First-principles data

We ran PBEsol+DMFT on gamma-MoC (P-6m2) and found that its Sommerfeld coefficient γ is 1.032 mJ/(mol K²). In experiments on MoC (phase not stated), the Sommerfeld coefficient is 4.4 mJ/(mol K²) (nearly stoichiometric, composition closest to 1:1). When Hf2Ru (P4/mmm) is calculated with PBEsol+DMFT, the Sommerfeld coefficient γ is 5.526 mJ/(mol K²). We ran PBEsol+DMFT on an isolated sheet of RuS (P4/nmm, no. 129) (1L nanosheet) and found that its Sommerfeld coefficient γ is 1.414 mJ/(mol K²). When rutile-type O2Ru (uniaxially strained by +0.5% along [100]) is calculated with PBEsol+DMFT, the Sommerfeld coefficient γ is 13.569 mJ/(mol K²). In experiments on O2Ru (P42/mnm), the Sommerfeld coefficient is 5.13 mJ/(mol K²) (from 1.1 to 10 K, from the heat capacity, on a single crystal). When InPdSb (Fmmm, no. 69) (cell parameters taken from AgInSb) is calculated with PBEsol+DMFT, the Sommerfeld coefficient γ is 3.021 mJ/(mol K²). When MgCoPd2B (P4/mmm) is calculated with PBEsol+DMFT, the Sommerfeld coefficient γ is 7.150 mJ/(mol K²). When L12 NbRu3 (Pm-3m, no. 221) (uniaxially strained by +1.2% along [110]) is calculated with PBEsol+DMFT, the Sommerfeld coefficient γ is 12.812 mJ/(mol K²). When the Ag3Co4Ir (11-20) surface (P3m1, no. 156) (slab thickness = 4.0 Å) is calculated with PBEsol+DMFT, the Sommerfeld coefficient γ is 211.12 mJ/(mol K²). When MoS8TaTi2 (Pmm2, no. 25) is calculated with PBEsol+DMFT, the Sommerfeld coefficient γ is 5.51 mJ/(mol K²). We ran PBEsol+DMFT on Al5CuFe4 (P4/mmm, no. 123) and found that its Sommerfeld coefficient γ is 41.11 mJ/(mol K²). We ran PBEsol+DMFT on RhTa (Pmma, no. 51) and found that its Sommerfeld coefficient γ is 3.896 mJ/(mol K²). When AgCuO2 (P2_1/c, no. 14) is calculated with PBEsol+DMFT, the Sommerfeld coefficient γ is 4.160 mJ/(mol K²).